{"compound": "SrMgIrO6", "space_group": "P312", "method": "r²SCAN", "electronic DOS at the Fermi energy [per eV per atom]": 0.30}
{"compound": "SrICl", "space_group": "#62", "system": "gap: HSE06, wavelength: 589, thickness: 500", "method": "r2SCAN+rVV10 with independent particles and HSE06's gap, at 589 nm", "real part of the refractive index at 589 nm (provided the direct gap exceeds the photon energy)": 1.88, "double refraction at 589 nm (if that is longer than the direct-gap wavelength)": 0.017}
{"compound": "Sr2Mg(BO3)2", "space_group": "#12", "system": "valence-band holes", "method": "r2SCAN with spin–orbit coupling", "thermoelectric power at 300 K and a carrier density of 1e+18 cm⁻³ [μV/K]": 654, "thermoelectric power at 300 K and a carrier density of 1e+19 cm⁻³ [μV/K]": 456, "thermoelectric power at 300 K and a carrier density of 1e+20 cm⁻³ [μV/K]": 261, "thermoelectric power at 300 K and a carrier density of 1e+21 cm⁻³ [μV/K]": 95}
{"compound": "SrCrSeO6", "space_group": "#5", "method": "r²SCAN", "E_form [eV per atom]": -1.84}
{"compound": "Sn3Ge7Si2", "space_group": "C2", "system": "neutral Ge vacancy (site 6 of 6), 36-atom cell", "method": "r2SCAN+SOC", "near-Fermi-level density of states (DOS, window half-width ≈ 0.4 eV) [states/eV per atom]": 0.178}
{"compound": "Sr3AuGa3Ge2", "space_group": "#189", "method": "r²SCAN", "CIE L*": 83, "a*": -2, "yellowness (b*)": 8, "metric chroma C*_ab": 8}
{"compound": "C6H16Cl2N2O3", "space_group": "P21", "method": "r2SCAN+rVV10", "H–O nearest-neighbor distance [angstrom]": 0.98, "H–N nearest-neighbor distance [angstrom]": 1.03, "C–H nearest-neighbor distance [angstrom]": 1.09, "C–O nearest-neighbor distance [angstrom]": 1.22, "H–Cl nearest-neighbor distance [angstrom]": 1.99}
{"compound": "Ba4Ti3O10", "space_group": "#42", "system": "O self-interstitial (O_i)", "method": "HSE", "remark": "further charges may be stable", "trap level E_t − E_v (2+/0) [eV]": 0.36, "trap depth E_c − E_t (2+/0) [eV]": 3.49, "trap level E_t − E_v (0/2-) [eV]": 2.34, "trap depth E_c − E_t (0/2-) [eV]": 1.50}
{"compound": "K2MnF5·H2O", "space_group": "#11", "method": "r2SCAN+U", "average on-site harmonic force constant for potassium [N/m]": 40, "average on-site harmonic force constant for manganese [N/m]": 430, "average on-site harmonic force constant for oxygen [N/m]": 558, "average on-site harmonic force constant for hydrogen [N/m]": 276, "average on-site harmonic force constant for fluorine [N/m]": 105}
{"compound": "KGaSi", "space_group": "#187", "method": "PBEsol0", "theoretical electronic band gap [eV]": 1.12}
{"compound": "Hf2Ti3Ir", "space_group": "R-3m", "method": "GGA-PBEsol", "E_form [eV per atom]": -0.44}
{"compound": "MgSnN2", "space_group": "Pna21", "method": "TASK", "theoretical TASK lowest direct band gap minus fundamental band gap [eV]": 0.00}
{"compound": "Ca2LaPt2", "space_group": "#11", "method": "r²SCAN", "orbital-resolved DOS at E_F for Ca 3d (eV⁻¹ per Ca atom)": 0.25, "orbital-resolved DOS at E_F for La 5d (eV⁻¹ per La atom)": 0.74, "orbital-resolved DOS at E_F for La 4f (eV⁻¹ per La atom)": 0.054, "orbital-resolved DOS at E_F for Pt 5d (eV⁻¹ per Pt atom)": 0.093}
{"compound": "BaCa3O4", "space_group": "P4/mmm", "method": "HSE", "mass density [g/cc]": 4.170, "mean NN distance [angstrom]": 2.369, "lattice parameter a [angstrom]": 3.576, "c-axis length [angstrom]": 10.02, "⟨d_NN⟩ (O site, 6-fold coordination) [angstrom]": 2.520}
{"compound": "Hg2Be3S5", "space_group": "#160", "method": "r2SCAN+D4", "hole effective mass (harmonic mean over directions) [m₀]": 0.660}
{"compound": "body-centered cubic ruthenium", "experimental value": "Ru (P63/mmc): band gap = 0 eV (a metal, no gap)", "method": "AM05", "theoretical electronic band gap [eV]": 0.00}
{"compound": "CrPS4", "space_group": "P-1", "system": "at 600 K", "method": "r2SCAN+rVV10", "cubic-to-harmonic force ratio in percent at classical thermal displacements": 22, "4ph percentage of the scattering rate of heat-carrying modes": 17, "wave-like tunneling share of κ_L in percent": 5}
{"compound": "ZnAsS3", "space_group": "#12", "method": "LDA", "remark": "without LO-TO splitting", "maximum zone-center phonon frequency (no LO-TO splitting) [cm-1]": 412}
{"compound": "Zr3S4", "space_group": "Cmmm", "method": "r²SCAN", "reflectance (λ = 450 nm) [%]": 16, "reflectance (λ = 550 nm) [%]": 56, "reflectance (λ = 633 nm) [%]": 69, "reflectance (λ = 650 nm) [%]": 71}
{"compound": "Sr3Mg7Ge4", "space_group": "C2/m", "method": "r²SCAN", "mean net atomic charge of Sr from Bader analysis [e]": 1.30, "mean net atomic charge of Mg from Bader analysis [e]": 1.08, "mean net atomic charge of Ge from Bader analysis [e]": -2.86}
{"compound": "filled skutterudite Co4InSb12", "method": "r²SCAN", "average volume per atom [Å^3/atom]": 22.4}
{"compound": "Sr2PtGe2", "space_group": "#12", "method": "r²SCAN", "E_form [eV per atom]": -0.81}
{"compound": "Sn2Ge6Se7Te", "space_group": "#6", "system": "neutral Ge vacancy (V_Ge) (site 3 of 6), 32-atom cell, from the pure elements", "method": "r2SCAN+rVV10", "remark": "doubtful: the cells may differ in a second way, such as a distortion that only some of them made, so their differences needn't come from the stated change", "defect formation energy [eV]": 1.88}
{"compound": "Ca0.625Cr0.375O", "space_group": "Fm-3m", "system": "random alloy", "method": "r²SCAN", "remark": "The cell didn't keep the structure that is given, since it was strained by 5%, so its values are those of a distorted form", "average magnitude of the local Cr spin moment (atomic spheres) [Bohr magnetons]": 2.98}
{"compound": "C21H14BrNO", "space_group": "#2", "method": "r2SCAN+rVV10", "EFG V_zz (O) [×10²¹ V/m²]": 16.0, "EFG asymmetry (O)": 0.13, "magnitude of e²qQ/h at the O site [MHz]": 9.88, "highest-frequency O NQR line [MHz]": 2.95, "EFG V_zz (N) [×10²¹ V/m²]": -6.82, "EFG asymmetry (N)": 0.58}
{"compound": "SrCd3O4", "space_group": "#65", "method": "r2SCAN0", "theoretical electronic band gap [eV]": 2.56}
{"compound": "wurtzite gallium nitride", "space_group": "#186", "system": "As substitutional on N neighboring a Li substitutional on Ga (As_N–Li_Ga)", "method": "HSE", "remark": "As_N–Li_Ga(+2) can rearrange into a lower defect; As_N–Li_Ga(+2) has rearranged away from the named sites; As_N–Li_Ga can rearrange into a lower defect", "magnetic moment (q = +2) [Bohr magnetons]": 0}
{"compound": "Ni2Mo2Si3Ge", "space_group": "P4mm", "method": "MACE-MPA-0 (machine-learned potential)", "E_form [eV per atom]": -0.18}
{"compound": "Ti6In2O", "space_group": "#12", "method": "r²SCAN", "bulk modulus [GPa]": 118}
{"compound": "MgGa2HfO6", "space_group": "#146", "system": "+2.4% uniaxial strain along [11-20]", "method": "GGA-PBEsol", "average volume per atom [Å^3/atom]": 10.6}
{"compound": "MoSn2S3Se3", "space_group": "#146", "method": "r2SCAN+rVV10", "average volume per atom [Å^3/atom]": 23.7}
{"compound": "Ca2LaNbO6", "space_group": "Pc", "system": "O vacancy, site 2a at 0.39 0.43 0.19, in the growth that favours it most", "method": "r2SCAN with HSE06 band edges", "remark": "further charges may be stable", "energy of defect formation with the Fermi level at the gap centre [eV]": -0.51}